Calculated properties

Within PBEsol+DMFT, tetragonal PdNi₂Al (P4/mmm, no. 123) (-1.5% uniaxial strain parallel to [001]) is found to have a Sommerfeld coefficient γ of 21.756 mJ/(mol K²).
CoPt2Pd2 (I4mm) was studied in PBEsol+DMFT, where its Sommerfeld coefficient γ equals 75.50 mJ/(mol K²).
monoclinic WMoN (C2/m, no. 12) was studied in PBEsol+DMFT, where its Sommerfeld coefficient γ equals 4.479 mJ/(mol K²).
Within PBEsol+DMFT, hexagonal TaPdGe (P6̄2m, no. 189) is found to have a Sommerfeld coefficient γ of 6.720 mJ/(mol K²).
Within PBEsol+DMFT, a (001)-oriented surface of monoclinic Zr₂Ti₂N₃ (C2/m, no. 12) (5.1 Å thin film) is found to have a Sommerfeld coefficient γ of 17.983 mJ/(mol K²).
tetragonal Nb₂Ge (I4/mcm, no. 140) was studied in PBEsol+DMFT, where its Sommerfeld coefficient γ equals 5.202 mJ/(mol K²).
ScRhPtSn (I-4m2) was studied in PBEsol+DMFT, where its Sommerfeld coefficient γ equals 2.852 mJ/(mol K²).
Within PBEsol+DMFT, NaFeP (P4/nmm) is found to have a Sommerfeld coefficient γ of 3.648 mJ/(mol K²).
Within PBEsol+DMFT, Mo3B4 (Immm) is found to have a Sommerfeld coefficient γ of 8.400 mJ/(mol K²).
orthorhombic Pt₂Co₅NiGe₄ (Fmm2, no. 42) was studied in PBEsol+DMFT, where its Sommerfeld coefficient γ equals 68.87 mJ/(mol K²).
A (001) slab of ZrTiSi (ca. 7 Å thick, in the ordered crystal's own setting, outermost Zr sites occupied by Hf) was studied in PBEsol+DMFT, where its Sommerfeld coefficient γ equals 7.623 mJ/(mol K²).
Experiment gives KNi2Se2 (I4/mmm) a Sommerfeld coefficient of 44 mJ/(mol K²) (with a mass enhanced only at low temperatures, from 2 to 10 K, by heat capacity, on a powder). Within PBEsol+DMFT, tetragonal KNi₂Se₂ (I4/mmm, no. 139) (under 12 GPa pressure) is found to have a Sommerfeld coefficient γ of 14.470 mJ/(mol K²).
MgSc3Fe2 (P4/mmm) was studied in PBEsol+DMFT, where its Sommerfeld coefficient γ equals 22.428 mJ/(mol K²).
Within PBEsol+DMFT, Zr2TiVS8 (P-3m1) (at 2 GPa) is found to have a Sommerfeld coefficient γ of 37.80 mJ/(mol K²).
Within PBEsol+DMFT, rhombohedral PdPt₂Sb₂ (R3̄m, no. 166) is found to have a Sommerfeld coefficient γ of 4.350 mJ/(mol K²).
Within PBEsol+DMFT, cubic YRu (Pm3̄m, no. 221) is found to have a Sommerfeld coefficient γ of 3.490 mJ/(mol K²).
Within PBEsol+DMFT, Ti5Co4Cu (P4/mmm) is found to have a Sommerfeld coefficient γ of 50.44 mJ/(mol K²).
cubic Os₂CoGe (F4̄3m, no. 216) was studied in PBEsol+DMFT, where its Sommerfeld coefficient γ equals 53.76 mJ/(mol K²).
Within PBEsol+DMFT, NbWSiC3 (P3m1) (-0.8% biaxial strain in the (10-10) plane) is found to have a Sommerfeld coefficient γ of 6.372 mJ/(mol K²).
Within PBEsol+DMFT, trigonal TiSeTe (P3m1, no. 156) is found to have a Sommerfeld coefficient γ of 3.177 mJ/(mol K²).
NiSi2 (Fm-3m) (+2% uniaxial strain along [110]) was studied in PBEsol+DMFT, where its Sommerfeld coefficient γ equals 2.127 mJ/(mol K²).
Within PBEsol+DMFT, NbCo4Al3 (I4/mmm) (-2% biaxial strain in the (001) plane) is found to have a Sommerfeld coefficient γ of 27.552 mJ/(mol K²).
cubic TbCo₄Au (F4̄3m, no. 216) was studied in PBEsol+DMFT, where its Sommerfeld coefficient γ equals 113.64 mJ/(mol K²).
Within PBEsol+DMFT, a (100)-oriented surface of tetragonal HfCoPt₂ (I4/mmm, no. 139) (7.8 Å thin film) is found to have a Sommerfeld coefficient γ of 14.248 mJ/(mol K²).
tetragonal WFeIr₂ (P4/mmm, no. 123) (lattice parameters set to NbFeIr₂ values) was studied in PBEsol+DMFT, where its Sommerfeld coefficient γ equals 8.784 mJ/(mol K²).
When LaNiO3 (R-3c) is measured, the Sommerfeld coefficient is 11.7 mJ/(mol K²) (on a single crystal). Within PBEsol+DMFT, orthorhombic LaNiO₃ (Imma, no. 74) ([010], [001] shear strain component = +1.5%) is found to have a Sommerfeld coefficient γ of 8.870 mJ/(mol K²).
tetragonal Co₂TaSi₂ (I4/mmm, no. 139) was studied in PBEsol+DMFT, where its Sommerfeld coefficient γ equals 5.955 mJ/(mol K²).
Within PBEsol+DMFT, tetragonal WCo₂Ni (P4/mmm, no. 123) is found to have a Sommerfeld coefficient γ of 2.724 mJ/(mol K²).
Within PBEsol+DMFT, tetragonal Hf₄Fe₃Co (P4/mmm, no. 123) is found to have a Sommerfeld coefficient γ of 20.480 mJ/(mol K²).
Within PBEsol+DMFT, Sr2TiNbO6 (I4/m) (+1% uniaxial strain along [110]) is found to have a Sommerfeld coefficient γ of 7.87 mJ/(mol K²).
MoPt2-type VPt₂ (-2.25% biaxial (010) strain at constant perpendicular cell length) was studied in PBEsol+DMFT, where its Sommerfeld coefficient γ equals 5.406 mJ/(mol K²).
BeCu4S5 (R3m) was studied in PBEsol+DMFT, where its Sommerfeld coefficient γ equals 14.47 mJ/(mol K²).